Calculated properties

## Mg<sub>2</sub>Au<sub>3</sub>Ag<sub>2</sub>Hg<sub>2</sub> in Cm, #8
r²SCAN-L results
remark: doubtful: it includes the strain energy of another functional's geometry
energy of formation: -0.16 eV/atom

## MgFe2O5 in Cmcm
r²SCAN+U results
energy of formation: -1.69 eV/atom

## BaC4O4 in I4/mcm
DFT (r2SCAN) results
energy of formation: -1.27 eV/atom

## CaAg<sub>2</sub>GaGe in I4mm, #107
MACE-MPA-0 (machine-learned potential) results
energy of formation: -0.32 eV/atom

## CsLaSn<sub>2</sub>Br<sub>8</sub> in P-1, #2
r²SCAN+rVV10 results
energy of formation: -1.46 eV/atom

## Sc<sub>6</sub>Sb<sub>2</sub>AsSe<sub>3</sub> in C2/m, #12
DFT (r2SCAN) results
energy of formation: -1.55 eV/atom

## Ru2IrO5 in Pmn21
DFT (r2SCAN) results
energy of formation: -1.01 eV/atom

## Mo2SiGe3 in Amm2
DFT (LDA) results
remark: doubtful: it includes the strain energy of another functional's geometry
energy of formation: -0.27 eV/atom

## BaSrCa<sub>2</sub>Se<sub>8</sub> in P422, #89
hybrid DFT (HSE06) results
energy of formation: -1.47 eV/atom

## Ti<sub>2</sub>IrPt in Cmmm, #65
DFT (r2SCAN) results
energy of formation: -0.94 eV/atom

## Mg<sub>2</sub>PtZn in P6<sub>3</sub>/mmc, #194
hybrid DFT (HSE06) results
energy of formation: -0.61 eV/atom

## SiBiTe<sub>3</sub> in P-31m, #162
vdW-DF3-opt2 results
remark: doubtful: it includes the strain energy of another functional's geometry
energy of formation: -0.15 eV/atom

## LaNi2Ga in P63/mmc
DFT (r2SCAN) results
energy of formation: -0.51 eV/atom

## CuHg2InTe4 in Cm
hybrid DFT (HSE06) results
energy of formation: -0.34 eV/atom

## Hg4TeS3 in P-43m
DFT (LDA) results
remark: doubtful: it includes the strain energy of another functional's geometry
energy of formation: -0.23 eV/atom

## Sc4AgNi2Hg in R-3m
BLYP results
remark: doubtful: it includes the strain energy of another functional's geometry
energy of formation: -0.34 eV/atom

## half-Heusler ErPdBi
optB86b-vdW results
energy of formation: -0.93 eV/atom

## Hf<sub>3</sub>V<sub>6</sub>MnAl<sub>2</sub> in P3m1, #156
DFT (r2SCAN) results
energy of formation: -0.10 eV/atom

## C4H12N12Na2O6 in C2/m
r²SCAN+rVV10 results
energy of formation: -0.48 eV/atom

## CrTi<sub>6</sub>O<sub>12</sub> in P-1, #2
r²SCAN+U results
energy of formation: -3.11 eV/atom

## ZrNb2N in P4/nmm
DFT (LDA) results
remark: doubtful: it includes the strain energy of another functional's geometry
energy of formation: -1.05 eV/atom

## Na<sub>2</sub>Cu<sub>3</sub>Ge<sub>4</sub>O<sub>12</sub> in P-1, #2
DFT (r2SCAN) results
energy of formation: -1.54 eV/atom

## SbSeS in Cm, #8
HSE06+D3(BJ) results
energy of formation: -0.26 eV/atom

## BiTaTeO<sub>6</sub> in Pna2<sub>1</sub>, #33
DFT (r2SCAN) results
energy of formation: -1.97 eV/atom

## KZnSbS<sub>3</sub> in P2<sub>1</sub>/m, #11
r²SCAN+rVV10 results
energy of formation: -0.85 eV/atom

## IrCo<sub>3</sub>GeSi<sub>3</sub> in R3, #146
hybrid DFT (HSE06) results
remark: doubtful: it includes the strain energy of another functional's geometry
energy of formation: -0.34 eV/atom

## TiNbPt<sub>2</sub>Si<sub>2</sub> in P2<sub>1</sub>/c, #14, 2 + 2 superlattice
PET-OMat-S (machine-learned potential) results
energy of formation: -0.92 eV/atom

## YCo<sub>2</sub>SiP in I4mm, #107
DFT (r2SCAN) results
energy of formation: -0.92 eV/atom

## NH4At in P-43m
hybrid DFT (HSE06) results
energy of formation: -0.52 eV/atom

## LiNd6O4(BO3)3F2 in C2/c
DFT (r2SCAN) results
energy of formation: -3.45 eV/atom

## tetraindium tritelluride in Pnnm, #58
revTPSS results
energy of formation: -0.24 eV/atom
observed: formation enthalpy -235.5 kJ/mol (powder, 298.15 K, bomb calorimetry of the reaction with Te to InTe)

## CaWON<sub>2</sub> in Pna2<sub>1</sub>, #33
rev-vdW-DF2 results
energy of formation: -1.55 eV/atom